Computed values

cubic perovskite CsHgF3 [Pm-3m], at 2.5 GPa by DFT (PBEsol) → atomic volume 18.4 Å³ per atom; vs observed: CsHgF3 (Pm-3m) at ambient pressure: volume 19.09 Å³/atom (diffraction)
AlB2P2As [No. 119], +0.5% uniaxial strain along [001] by DFT-LDA → atomic volume 14.7 Å³ per atom
H2SiO2 [No. 204] by r2SCAN meta-GGA → atomic volume 11.9 Å³ per atom
cubic KTaO3, -1.5% uniaxial strain along [001] by r2SCAN meta-GGA → atomic volume 12.6 Å³ per atom; vs observed: unstrained KTaO3 (Pm-3m): volume 12.69 Å³/atom (298 K, diffraction)